Task: estimate the DFT-r2SCAN result for CaNi2RuO6 in R3, no. 146.
Answer: Curie–Weiss temperature -257 K

Task: estimate the r2SCAN+rVV10 result for C16H20Cl2FeMnN6O2 in P-1, no. 2.
Answer: Curie–Weiss temperature -1.9 K

Q: What does DFT-r2SCAN give for RbAgPdF5 in Imma, no. 74?
A: The Curie–Weiss temperature is 16 K.

Q: What does r2SCAN+U give for KMnHP3O10 in P-1, no. 2?
A: The Curie–Weiss temperature is 40 K.

Task: estimate the DFT-r2SCAN result for MnAl5 in P-62m, no. 189.
Answer: Curie–Weiss temperature -2060 K

Q: What does r2SCAN+U give for Mn3Ta2O8 in I41/a, no. 88?
A: The Curie–Weiss temperature is -85 K.

Task: estimate the r2SCAN+U result for KNi3(PO4)(P2O7) in P21/c, no. 14.
Answer: Curie–Weiss temperature 5.1 K

Task: estimate the r2SCAN+U result for K2Fe3(P2O7)2·2H2O in P21/c, no. 14.
Answer: Curie–Weiss temperature -1.0 K

Q: What does DFT-r2SCAN give for NbMnRuSn in F-43m?
A: The Curie–Weiss temperature is -552 K.

Q: What does r2SCAN+rVV10 give for C9H3Co2FO6 in C2/c, no. 15?
A: The Curie–Weiss temperature is -26 K.

In experiments on Na4IrO4 (I4/m), the Curie-Weiss temperature is -74 K (fitted between 100 and 400 K, from the magnetic susceptibility, on a powder).
Q: What does DFT-r2SCAN give for Na4IrO4 in I4/m?
A: The Curie–Weiss temperature is -49 K.

Q: What does DFT-r2SCAN give for TlMnIO6 in P312, no. 149?
A: The Curie–Weiss temperature is -31 K.